Simulation summary

When Co1 Ni9 Rh2 in P4/mmm is calculated with DFT (r2SCAN) (remark: metallic, and in good metals electrons carry most of the heat), the Pugh's ratio B/G is 2.16, the longitudinal speed of sound is 6.05 km s⁻¹, the v_t is 3.24 km s⁻¹, the Debye sound velocity v_D is 3.61 km s⁻¹, the Debye temperature T_D is 480 K and the κ_ph,min is 1.4 W/(m·K).
When BaNiCr2O8 in R-3 is calculated with r2SCAN+U, the Pugh's ratio B/G is 1.58, the longitudinal speed of sound is 4.78 km s⁻¹, the v_t is 2.80 km s⁻¹, the Debye sound velocity v_D is 3.11 km s⁻¹, the Debye temperature T_D is 391 K and the κ_ph,min is 1.0 W/(m·K).
We ran r2SCAN+rVV10 on Mo1 N2 O8 in P21/c and found that its Pugh's ratio B/G is 1.92, its longitudinal speed of sound is 2.59 km s⁻¹, its v_t is 1.44 km s⁻¹, its Debye sound velocity v_D is 1.60 km s⁻¹, its Debye temperature T_D is 202 K and its κ_ph,min is 0.54 W/(m·K).
We ran DFT (r2SCAN) on B2 Co1 Fe1 in Pmn21 (remark: metallic, and in good metals electrons carry most of the heat) and found that its Pugh's ratio B/G is 1.80, its longitudinal speed of sound is 7.96 km s⁻¹, its v_t is 4.49 km s⁻¹, its Debye sound velocity v_D is 5.00 km s⁻¹, its Debye temperature T_D is 750 K and its κ_ph,min is 2.4 W/(m·K).
We ran DFT (r2SCAN) on Mg1 Na2 O4 Si1 in Pc and found that its Pugh's ratio B/G is 2.11, its longitudinal speed of sound is 6.98 km s⁻¹, its v_t is 3.76 km s⁻¹, its Debye sound velocity v_D is 4.20 km s⁻¹, its Debye temperature T_D is 538 K and its κ_ph,min is 1.5 W/(m·K).
When Al8 Co2 Fe1 in Immm is calculated with DFT (r2SCAN) (remark: metallic, and in good metals electrons carry most of the heat), the Pugh's ratio B/G is 1.60, the longitudinal speed of sound is 7.42 km s⁻¹, the v_t is 4.33 km s⁻¹, the Debye sound velocity v_D is 4.80 km s⁻¹, the Debye temperature T_D is 599 K and the κ_ph,min is 1.6 W/(m·K).
We ran r2SCAN+rVV10 on I1 Li1 in P63mc and found that its Pugh's ratio B/G is 3.17, its longitudinal speed of sound is 2.65 km s⁻¹, its v_t is 1.25 km s⁻¹, its Debye sound velocity v_D is 1.40 km s⁻¹, its Debye temperature T_D is 132 K and its κ_ph,min is 0.28 W/(m·K). Measurements on I1 Li1 (Fm-3m) find a transverse speed of sound of 1.608 km/s (isotropic speed) and a Debye temperature of 176 K (from elastic constants). Measurements on I1 Li1 (NaCl structure, Fm-3m) find a longitudinal speed of sound of 2.844 km/s (polycrystal, derived from elastic constants and density, VRH average).
When Au2 Mg1 Zn6 in C2/m is calculated with DFT (r2SCAN) (remark: metallic, and in good metals electrons carry most of the heat), the Pugh's ratio B/G is 3.74, the longitudinal speed of sound is 3.55 km s⁻¹, the v_t is 1.58 km s⁻¹, the Debye sound velocity v_D is 1.78 km s⁻¹, the Debye temperature T_D is 210 K and the κ_ph,min is 0.59 W/(m·K).